{"formula": "gray As", "xc": "vdW-DF3-opt2", "average volume per atom [Å3/atom]": 22.0, "measured": "volume = 21.33 Å³/atom (78 K, diffraction)"}
{"formula": "Ga2Ti7O6", "sg": "C2/m", "case": "dilute Al solute", "xc": "r2SCAN", "remark": "it replaces Ga", "solution enthalpy at the solid solubility limit [eV]": 0.75, "volume change of the host lattice [Å³ per solute atom]": 0.8}
{"formula": "orthorhombic BaPd (010) deposited on tetragonal MgF2 (100)", "xc": "r2SCAN+rVV10", "remark": "this method failed a lab check: work of separation", "work of interfacial separation [J/m2]": 0.53}
{"formula": "Rb2NaMgF6", "sg": "Fm-3m", "xc": "mBEEF", "remark": "doubtful: the average over energy may be far from the value at the Fermi level itself, and can even change the other way", "average DOS within approximately ±0.2 eV of the Fermi level [states/eV per atom]": 1.658}
{"formula": "Pnma BaCu2S2(001) on R-3c AlF3(0001)", "xc": "r2SCAN+rVV10", "work of interfacial separation [J/m2]": 1.01, "shortest interatomic distance across the interface [angstrom]": 2.24, "interface dipole [eV]": -3.25}
{"formula": "Pd5Ag4Zn", "sg": "P4/mmm", "xc": "r2SCAN", "N_4d(EF) of Pd in states/(eV·Pd atom)": 0.33, "N_4d(EF) of Ag in states/(eV·Ag atom)": 0.063, "N_3d(EF) of Zn in states/(eV·Zn atom)": 0.007}
{"formula": "Sr3GaP3", "sg": "Cmce", "xc": "HSE06 + SOC", "intrinsic Seebeck coefficient at 900 K [μV K⁻¹]": -297}
{"formula": "Ti2Ni2PtCuAl2", "sg": "P-4m2", "xc": "r2SCAN", "unscreened intraband plasma energy [eV]": 3.82, "lowest bare plasma energy over all polarisations [eV]": 3.72, "lowest bulk plasmon energy [eV]": 16.22, "solar absorptance αs (opaque) [%]": 47, "luminous transmittance of a 10 nm thick film [%]": 27, "width of the energy range where the principal components of Re ε differ in sign [eV]": 0.00}